Computed values

Calculations on Ba₂B₇O₈N₃ (space group C2) with r²SCAN yield a K0 of 71 GPa.

With GGA-PBEsol, we obtain for Na3LiCl3I (space group R3m) a directionally averaged hole effective mass (harmonic mean) of 0.639 m₀.

Calculations on VO (space group C2/m) with r²SCAN yield a density of 5.46 g/cm3, a cohesive energy of the solid of 5.99 eV/atom and a density of states at the Fermi level of 0.684 per eV per atom. In experiments on VO (Fm-3m), the density is 5.758 g/cm³. In experiments on VO (cubic, Fm-3m), the cohesive energy is 6.1555 eV per atom (0 K).

With HSE, we obtain for FeTiTe (space group F-43m) a calculated lowest direct bandgap of 2.63 eV.

With GGA-PBE, we obtain for ordered Ga₀.₈Al₀.₂P₀.₂As₀.₈ (space group Cm) a directionally averaged hole effective mass (harmonic mean) of 0.153 m₀.

Calculations on TlSn₂Se₂Cl (space group Pmn2₁) with optB86b-vdW yield a net magnetization of 0.00 Bohr magnetons per atom.

Calculations on a 2D form of α-MgCl₂ (3L) with PET-MAD-S 1.6+D3(BJ) (machine-learned potential) yield a cleavage energy Ecl of 0.22 J/m^2.

Calculations on Ta₃Ag (space group Pm-3m) with GGA-PBEsol yield a calculated bandgap of 0.00 eV.

Calculations on 2H-SnS2 (space group P-3m1) with GW (G0W0@PBE) (remark: doubtful: the k-points may have missed a band edge, or a crossing of bands) yield a calculated bandgap of 1.99 eV. Experimentally, it has a band gap of 2.31 eV.

With r²SCAN+U, we obtain for ScVF₆ (space group Fm-3m) (remark: the magnetic order is undecided) a max. atomic moment of 1.54 μ_B, a net magnetization of 0.00 T and an energy of the lowest non-ferromagnetic order relative to the ferromagnetic state of 0.0 meV per magnetic atom.

With r²SCAN, we obtain for Na₄Cu₂S₃ (space group C2/m) (non-spin-polarized) a volume per atom of 23.1 A^3/atom.

Calculations on Sr₂Rh₂Ir₃B₄ (space group F222) with r²SCAN yield an ω_log (r2SCAN) of 26.4 meV, a clean-limit London penetration depth (r2SCAN) of 80 nm, a clean-limit coherence length (r2SCAN) of 29 nm, a spread of SC gap Δ(k) over the FS, r2SCAN of 91 % and a λ⟨ω²⟩ (r2SCAN) of 1100 meV².

Calculations on Sc₂SeN (space group P4/mmm) with GGA-PBEsol yield a volume per atom of 15.5 A^3/atom.

Calculations on Rb₂Ba₂(O₂)₃ (space group I2₁3) with r²SCAN yield a net magnetization of 0.00 Bohr magnetons per atom.

With r²SCAN+U, we obtain for Mn₃AuO₆ (space group P2/m) a formation enthalpy of -1.58 eV/atom.

Calculations on Sb₂O₂(CO₃) (space group C222₁) with r²SCAN+rVV10 (remark: without LO-TO splitting) yield a highest Γ-point phonon frequency of 1431 1/cm.

With r²SCAN+rVV10, we obtain for Sb2SeCl (space group R-3m) a density of 4.96 g/cm3, a ΔE vs. competing phases of 59 meV per atom, a cohesive energy of the solid of 2.84 eV/atom and a density of states at the Fermi level of 0.04 per eV per atom.

Calculations on TlZrSe₂ (space group P6₃/mmc) with r²SCAN yield a formation enthalpy of -1.18 eV/atom.

Calculations on Na₂PoTe (space group Cmcm) with r²SCAN+rVV10 yield a density of 4.77 g/cm3, a ΔE vs. competing phases of 92 meV per atom and a cohesive energy of the solid of 2.55 eV/atom.

With r²SCAN, we obtain for BaRh₂BiSb (space group I4mm) a formation enthalpy of -0.63 eV/atom.

Calculations on BN (space group P-6m2) (-4.5% biaxial strain in the (0001) plane, other dimensions held) with GW (G0W0@PBE) yield a calculated lowest direct bandgap of 6.625 eV. As measured, BN (hexagonal (h-BN), P63/mmc) has a smallest direct gap of 6.45 eV (film, doped, 300 K, photocurrent excitation spectroscopy).

Calculations on PbP₂O₇ (space group P2₁2₁2₁) with r²SCAN yield a density of 4.51 g/cm3, a ΔE vs. competing phases of 81 meV per atom and a cohesive energy of the solid of 4.84 eV/atom.

Calculations on LiPS₄ (space group C2/m) (gap: HSE06, wavelength: 589, thickness: 500) with an independent-particle absorption spectrum (r²SCAN+rVV10, shifted to HSE06's gap) yield an Abbe value of 18.6.

With HSE03, we obtain for BeWO₄ (space group F-43m) a calculated bandgap of 5.78 eV.